First-principles data

compound & space group & case & method & calculated band gap [eV] & observed \\
\hline
bismuth tantalate & Pnna, no. 52 & start: r²SCAN & GW (G₀W₀@r²SCAN) & 4.64 & BiTaO4 (phase not stated): band gap 2.7 eV \\
MgTa2S4 & Imm2 & - & HSE06 & 0.52 & - \\
1T-ZrTe2 & P-3m1 & - & LDA (VWN) & 0.00 & - \\
YCa$_{3}$NP$_{2}$ & Immm, no. 71 & -1.5% [001] uniaxial strain & GW (G₀W₀@HSE06) & 1.70 & - \\
Sb$_{4}$Cl$_{13}$F$_{7}$ & P1, no. 1 & - & HSE06 & 3.23 & - \\
ordered InGaSn$_{0.5}$Ge$_{0.5}$Se$_{3}$ & Amm2, no. 38 & (001) in-plane biaxial strain of +2.25% & MGGAC & 0.00 & - \\
TiTa6Nb5 & Immm & - & r2SCAN & 0.00 & - \\
MgCd2Zn2O5 & P1 & -3% biaxial strain in the (001) plane & revTPSS & 0.36 & - \\
Al$_{4}$Ni$_{5}$W & P4/mmm, no. 123 & (001) in-plane biaxial strain of +1.5% & HSE06 & 0.00 & - \\
ordered ZnS$_{0.125}$Se$_{0.875}$ & P3m1, no. 156 & - & r2SCAN & 1.93 & - \\
Sr4Y3F17 & P1 & - & HSE06 & 8.76 & - \\
K$_{3}$Li$_{2}$Ba$_{3}$Al$_{4}$O$_{20}$B$_{6}$F & P-62c, no. 190 & - & r2SCAN & 4.74 & - \\
indium(III) sulfide & Cmc2$_{1}$, no. 36 & - & r²SCAN-L & 1.68 & In2S3 (I41/amd): band gap 1.96 eV \\
Ca$_{2}$Ba$_{2}$P$_{2}$O & I4/mmm, no. 139 & - & HSE06 & 1.14 & - \\
ordered Sc$_{0.625}$Ga$_{0.375}$N & P2/m, no. 10 & - & DSH & 2.35 & - \\
V12MoRu3 & P4/mmm & - & r2SCAN & 0.00 & - \\
Zn$_{2}$Mg$_{4}$Ca & Cmmm, no. 65 & - & r2SCAN & 0.00 & - \\
Se$_{3}$Te$_{2}$ & Cc, no. 9 & (001) in-plane biaxial strain of +3.6% & HSE06+D3(BJ) & 1.59 & Te0.4Se0.6 (alloy, P3121): band gap 1.25 eV (film, transmittance and reflectance) \\
CuMoO4 & Cmcm & +2.4% uniaxial strain along [100], other dimensions held & HSE06 & 3.44 & - \\
AlIrRuTa & Pmmm, no. 47 & - & HISS+SOC & 0.00 & - \\
ZrAsSe & Immm, no. 71 & - & HSE06 & 0.00 & - \\
InAu$_{2}$Ag$_{2}$ & C2/c, no. 15 & - & r2SCAN & 0.00 & - \\
Ga$_{2}$IrZr & Cmcm, no. 63 & - & r2SCAN & 0.00 & - \\
Al$_{2}$Fr$_{2}$Sb$_{2}$O$_{7}$ & P-3m1, no. 164 & - & HSE06 & 4.76 & - \\
CuIr$_{2}$Nb & P4/mmm, no. 123 & - & LDA & 0.00 & - \\
LiHIBr & Cm & - & RS-DDH & 5.84 & - \\
C$_{9}$H$_{11}$CdCl$_{2}$NO$_{6}$ & P-1, no. 2 & - & r²SCAN+rVV10 & 3.32 & - \\
Rb$_{3}$KBrCl$_{3}$F$_{4}$ & Amm2, no. 38 & - & HSE06 & 4.27 & - \\
barite-type barium tetrafluoroberyllate & - & - & r2SCAN & 8.70 & - \\
IrBa$_{5}$Sb$_{2}$ & Pnma, no. 62 & - & HSE06 & 0.00 & - \\
YSAG (yttrium scandium aluminum garnet) & - & r²SCAN-relaxed geometry & G₀W₀@r²SCAN, plus r²SCAN's shift by spin-orbit coupling & 7.04 & band gap 6.0 eV (garnet, 298 K) \\
infinite-layer CuSrO$_{2}$ & P4/mmm, no. 123 & - & r2SCAN & 0.00 & CuSrO2 (Cmcm): optical gap 1.42 eV (roughly, for light polarised along the Cu–O chains, at 300 K, by optical absorption and photoreflectance, on a single crystal) \\